1. LuOF (space group Pca21): r²SCAN volume 13 Å^3/atom
2. (1 0 1) YRuB2 surface (space group Pnma): GGA-PBE surface formation energy 1.7 J/m2
3. M'-LuTaO4 (space group P2/c): r²SCAN volume 12 Å^3/atom [experiment: volume = 11.92 Å³/atom (diffraction)]
4. Zr2Ga3 (space group Fdd2): linear response in r²SCAN EPC constant λ 0.36